Calculated properties

compound	symmetry	system	method	remark	result	experiment
CaAl2 on a zinc oxide (0001) substrate	-	-	r²SCAN with HSE06 band edges	this method failed its lab check	φBn -0.14 eV; φBp 2.64 eV	-
rhombohedral Ag2AuCa4	R-3m, #166	Pt incorporated on the Ag sublattice, 1 in 8	r²SCAN+D3(BJ)-ATM+SOC	-	density of electronic states g(E) within roughly 0.4 eV on either side of the Fermi level 0.619 states/eV per atom	-
orthorhombic PdCa2BaO5	Immm, #71	n-type conduction	r²SCAN + SOC	The undoped crystal's own electrons and holes change the coefficient by 10 μV/K or more up to 10²⁰ per cm³ at 300 K, up to 10²⁰ at 600 K and up to 10²⁰ at 900 K, and the second set's often at heavier doping and lower temperature too. Those values hang on the overlap, and on giving electrons and holes the same relaxation time. r2SCAN can close a real gap. HSE06 gives these bands a gap of 1.29 eV	absolute Seebeck coefficient S(T = 300 K) at doping level N = 1e+18 cm⁻³ -93 μV K⁻¹; absolute Seebeck coefficient S(T = 300 K) at doping level N = 1e+19 cm⁻³ -98 μV K⁻¹; absolute Seebeck coefficient S(T = 300 K) at doping level N = 1e+20 cm⁻³ -122 μV K⁻¹; absolute Seebeck coefficient S(T = 300 K) at doping level N = 1e+21 cm⁻³ -45 μV K⁻¹	-
monoclinic BaKAsS3	P21/c, #14	-	hybrid DFT (HSE06)	-	calculated Eg^dir 3.05 eV; calculated Eg^SOC 2.99 eV	-
monoclinic Au4MgY	C2/m, #12	-	DFT (r2SCAN)	-	wavelength of the dip in reflectivity 720 nm; R at the reflectance dip 55 %	-
TaBO4	I41/amd	(112) surface, ending in O over O and TaB, from the bulk band edges	DFT (r2SCAN)	-	valence band maximum below the vacuum level 8.19 eV	-
orthorhombic ZnMgLa2Se5	Cmc21, #36	-	DFT (r2SCAN)	-	highest polar longitudinal optical phonon frequency 264 1/cm	-
tetragonal Ga4AgNi5	P4/mmm, #123	-	DFT (r2SCAN)	-	shortest Ni–Ga bond length 2.42 Å; shortest Ni–Ag bond length 2.71 Å	-
trigonal ordered Sr1.5Ca0.5TcN3	P-3m1, #164	-	DFT (r2SCAN)	-	average electron effective mass 1.40 mₑ	-
orthorhombic ordered Sc0.875Ga0.125N	Cmmm, #65	-	DFT (r2SCAN)	-	ΔEf -1.91 eV per atom	-
orthorhombic KMn4P3O12	Pnma, #62	-	r²SCAN+U	-	ΔEf -2.46 eV per atom	-
hexagonal Be3ZnKF9	P-6c2, #188	at 300 K	DFT (r2SCAN)	-	phonon thermal conductivity (κph) 1.4 W/m·K; κL (isotopically pure) 1.4 W/m·K; lattice thermal conductivity of a polycrystal with 100 nm grains 1.2 W/m·K; lattice thermal diffusivity 0.56 mm²/s; heat capacity at constant volume (Cv) 2.40 MJ/(m³ K); anharmonic phonon linewidth as a percentage of phonon frequency (weighted by heat capacity) 6.1	-
K2FeCl5·H2O	Pnma	-	r²SCAN+U	-	abs(CQ) for H 0.250 MHz; highest NQR transition frequency for H 0.196 MHz	-
face-centered cubic aluminum(110) deposited on monoclinic strontium dialuminate (001)	-	-	r²SCAN+rVV10	this method failed a lab check: work of separation	work of separation per unit area 1.12 J/m^2	-
(11-20) rhombohedral ordered Cd0.25Hg0.75S0.5Te0.5 surface	R3m, #160	4.4 Å film	DFT (r2SCAN)	-	valence band maximum below the vacuum level 5.56 eV	-
tetragonal GaLa3P4	I-42d, #122	-	the learned potential PET-MAD, at its own relaxed structure and not DFT's	-	mean atomic volume of the MLFF-optimized structure 24.64 Å³ per atom; MLIP formation energy (MLIP-relaxed structures) -1.376 eV per atom; MLIP energy above competing phases (MLIP-relaxed structures) 115 meV/atom	-
(001) orthorhombic FeMnB3 surface	Cmcm, #63	8.8 Å film	r²SCAN+rVV10	-	calculated VBM–CBM gap 0.00 eV	-
orthorhombic Pt5Mo	Cmmm, #65	-	DFT (r2SCAN)	-	mean Mo Bader volume 12.0 Å^3; mean Pt Bader volume 15.9 Å^3	-
tetragonal Ta8N	P42/mnm, #136	-	DFT (r2SCAN)	-	free-carrier plasma energy without interband screening 4.66 eV; lowest principal unscreened plasma frequency 3.84 eV; energy of the lowest-lying plasmon 21.98 eV; plasmonic figure of merit −ε′/ε″ at 633 nm 0.01; solar absorptance αs (opaque) 41 %; T_vis of a 10 nm film 23 %	-
triclinic C24H37AuCl4O10	P-1, #2	-	r²SCAN+rVV10	-	5d-projected electron count per Au site in the occupied bands 9.0; VBM-referenced center of mass of the occupied Au 5d partial DOS -5.10 eV; 1s-projected electron count per H site in the occupied bands 0.7; VBM-referenced center of mass of the occupied H 1s partial DOS -6.16 eV; 2p-projected electron count per C site in the occupied bands 2.8; VBM-referenced center of mass of the occupied C 2p partial DOS -5.60 eV	-
MgCoSiO4	Pnma	at 600 K	r²SCAN+U	-	median heat-carrier MFP 9.2 nm; median heat-carrier speed 3.9 km/s; median lifetime of heat-carrying phonons 2.3 ps	-
triclinic Cr2NiO7	P-1, #2	-	r²SCAN+U	the magnetic order is undecided	magnetic moment per atom 0.00 μ_B/atom	-
Ge3H	R-3m	-	r²SCAN+rVV10	-	average electron effective mass 0.11 mₑ	-
cubic ZrMo2(100) deposited on trigonal Ag2BaS2(0001)	-	-	r²SCAN+rVV10	this method failed a lab check: work of separation	work of separation per unit area 2.73 J/m^2	-
hexagonal GaAuSc	P-62m, #189	-	DFT (r2SCAN)	-	real permittivity ε′ at 633 nm 6.9; ε″(633 nm) 25	-
triclinic Bi2Ba4O9	P-1, #2	-	r²SCAN shifted to the HSE06 gap	-	589 nm refractive index along an indicatrix axis inclined at 30° to a 2.21; index of refraction at 589 nm for light polarized 38° from the c-axis 2.22; RI at 589 nm (vibration direction 13° from b) 2.26	-
ZnTiMo(PO4)3	R3c	-	r²SCAN+U	-	energy above hull (E_hull) 40 meV/atom; theoretical density 3.64 g/cm^3	-
W2Mn21C6	Fm-3m	-	DFT (r2SCAN)	-	ΔEf 0.03 eV per atom	-
(110) tetragonal CrNb4N5 surface	I4/m, #87	9.7 Å film	DFT (PBEsol)	-	density of electronic states g(E) within roughly 0.2 eV on either side of the Fermi level 0.507 states/eV per atom; spin polarization P close to the Fermi level 2.55 %; maximum local spin moment 1.516 μ_B	-
tetragonal Pd6CoMg	P4/mmm, #123	Ni incorporated on the Pd sublattice (next to 4 Mg and 8 Pd), 1 in 24	DFT (PBEsol)	-	lattice constant a 3.845 Å; lattice parameter c 7.674 Å; average distance from the dopant site to its 12 nearest neighbors 2.722 Å; change in cell volume per atom -0.862 %	-
rhombohedral Cu4MgGe2	R-3m, #166	-	DFT (r2SCAN)	-	N(EF) 0.31 per eV per atom	-
hexagonal PbTe	P63/mmc, #194	-	DFT-LDA	without LO-TO splitting	highest-frequency Γ mode without LO–TO splitting 111 1/cm	PbTe (rocksalt, Fm-3m): highest zone-centre phonon 31.46 cm⁻¹ (296 K, inelastic neutron scattering)